Computed values

Within DFT (PBEsol), B1 MgO is found to have a ν_H of 0.187, a v_L (polycrystal) of 9.612 km s⁻¹, a transverse sound velocity v_t of the polycrystalline aggregate of 5.964 km s⁻¹ and an elastic Debye temperature θ_D of 930.1 K. In experiments on it, the Poisson's ratio is 0.18 (295 K, Voigt-Reuss-Hill average of measured elastic constants), the longitudinal speed of sound is 9.7 km/s (periclase, 298 K, isotropic aggregate (VRH)), the transverse speed of sound is 6.046 km/s (rock salt, 298 K, Hill average from single-crystal constants, ultrasonic pulse) and the Debye temperature is 941 K.

B1 RbBr was studied in DFT (PBE), where its ν_H equals 0.274, its v_L (polycrystal) equals 2.531 km s⁻¹, its transverse sound velocity v_t of the polycrystalline aggregate equals 1.413 km s⁻¹ and its elastic Debye temperature θ_D equals 133.4 K. As measured, it has a Poisson's ratio of 0.267 (298.15 K), a longitudinal speed of sound of 2.59 km/s (at 298 K), a transverse speed of sound of 1.4 km/s (at 298 K) and a Debye temperature of 130 K (measured at about half the Debye temperature).

Ta (space group Im-3m) was studied in PET-OMAD-S (machine-learned potential), where its ν_H equals 0.431, its v_L (polycrystal) equals 3.528 km s⁻¹, its transverse sound velocity v_t of the polycrystalline aggregate equals 1.230 km s⁻¹ and its elastic Debye temperature θ_D equals 159.9 K. Experiment gives it a Poisson's ratio of 0.34 (polycrystal, 295 K), a longitudinal speed of sound of 4.1 km/s (polycrystal, 293 K), a transverse speed of sound of 2036 m/s, or 2.036 km/s (293 K) and a Debye temperature of 245 K (bcc, 298 K).

Within DFT (PBEsol), rock-salt PbTe (space group Fm-3m) (at 1 GPa) is found to have a ν_H of 0.258, a v_L (polycrystal) of 3.212 km s⁻¹, a transverse sound velocity v_t of the polycrystalline aggregate of 1.835 km s⁻¹ and an elastic Debye temperature θ_D of 189.8 K. Measurements on PbTe (Fm-3m) at ambient pressure find a Poisson's ratio of 0.26 and a transverse speed of sound of 1.559 km/s. Measurements on PbTe (cubic, Fm-3m) at ambient pressure find a Debye temperature of 125 K (single crystal). Measurements on PbTe (rock-salt, Fm-3m) at ambient pressure find a longitudinal speed of sound of 2910 m/s (ultrasonic).

TaCu2Ga (space group Fm-3m) was studied in DFT (PBEsol), where its ν_H equals 0.425.

Within DFT (PBE), clausthalite (PbSe) is found to have a ν_H of 0.256, a v_L (polycrystal) of 3.247 km s⁻¹, a transverse sound velocity v_t of the polycrystalline aggregate of 1.860 km s⁻¹ and an elastic Debye temperature θ_D of 198.1 K. Experiment gives it a Poisson's ratio of 0.291 (isotropic average of measured elastic constants), a longitudinal speed of sound of 3200 m/s (300 K, ultrasonic pulse-echo), a transverse speed of sound of 1760 m/s (NaCl type) and a Debye temperature of 156 K (0 K).

Within r2SCAN meta-GGA, Cs2PtI6 (space group Fm-3m) is found to have a ν_H of 0.264, a v_L (polycrystal) of 1.856 km s⁻¹, a transverse sound velocity v_t of the polycrystalline aggregate of 1.051 km s⁻¹ and an elastic Debye temperature θ_D of 99.30 K.

Within DFT (PBEsol), HfZn3 (space group Fm-3m) is found to have a ν_H of 0.367, a v_L (polycrystal) of 3.938 km s⁻¹, a transverse sound velocity v_t of the polycrystalline aggregate of 1.805 km s⁻¹ and an elastic Debye temperature θ_D of 243.1 K.

Within DFT (PBEsol), Ti3AlC (space group Pm-3m) is found to have a ν_H of 0.227, a v_L (polycrystal) of 8.484 km s⁻¹, a transverse sound velocity v_t of the polycrystalline aggregate of 5.040 km s⁻¹ and an elastic Debye temperature θ_D of 686.0 K. As measured, it has a Poisson's ratio of 0.25 (powder).

NbMo (space group Pm-3m) was studied in r2SCAN meta-GGA, where its ν_H equals 0.341, its v_L (polycrystal) equals 5.937 km s⁻¹, its transverse sound velocity v_t of the polycrystalline aggregate equals 2.914 km s⁻¹ and its elastic Debye temperature θ_D equals 381.3 K. Measurements on Nb0.5Mo0.5 (alloy, bcc, Im-3m) find a Debye temperature of 380 K (calorimetric).

Within DFT (PBEsol), cubic Li3Sb (at 3 GPa) is found to have a ν_H of 0.198, a v_L (polycrystal) of 4.920 km s⁻¹, a transverse sound velocity v_t of the polycrystalline aggregate of 3.021 km s⁻¹ and an elastic Debye temperature θ_D of 395.5 K.

zinc-blende CdTe (space group F-43m) was studied in DFT (PBEsol), where its ν_H equals 0.348, its v_L (polycrystal) equals 3.230 km s⁻¹, its transverse sound velocity v_t of the polycrystalline aggregate equals 1.559 km s⁻¹ and its elastic Debye temperature θ_D equals 160.4 K. In experiments on it, the Poisson's ratio is 0.41 (zincblende), the longitudinal speed of sound is 3.4 km/s (zincblende, 300 K), the transverse speed of sound is 1.7 km/s (zincblende, 300 K) and the Debye temperature is 160 K (cubic).

antifluorite Li2Te was studied in DFT (PBEsol), where its ν_H equals 0.219, its v_L (polycrystal) equals 3.863 km s⁻¹, its transverse sound velocity v_t of the polycrystalline aggregate equals 2.317 km s⁻¹ and its elastic Debye temperature θ_D equals 270.9 K.

Within DFT (PBEsol), rock-salt CaSe (space group Fm-3m) is found to have a ν_H of 0.227, a v_L (polycrystal) of 5.022 km s⁻¹, a transverse sound velocity v_t of the polycrystalline aggregate of 2.984 km s⁻¹ and an elastic Debye temperature θ_D of 335.3 K.

Within DFT (PBEsol), NaCl-type CaS (at 4 GPa) is found to have a ν_H of 0.247, a v_L (polycrystal) of 7.049 km s⁻¹, a transverse sound velocity v_t of the polycrystalline aggregate of 4.088 km s⁻¹ and an elastic Debye temperature θ_D of 488.9 K.

zinc-blende InP was studied in DFT (PBEsol), where its ν_H equals 0.291, its Vickers hardness H_V from an empirical formula equals 4.889 GPa, its v_L (polycrystal) equals 4.803 km s⁻¹, its transverse sound velocity v_t of the polycrystalline aggregate equals 2.606 km s⁻¹ and its elastic Debye temperature θ_D equals 294.5 K. Experimentally, it has a Poisson's ratio of 0.36, a Knoop hardness of 535 kgf/mm² (zincblende, 300 K), a longitudinal speed of sound of 5.16 km/s, a transverse speed of sound of 3.08 km/s and a Debye temperature of 321 K.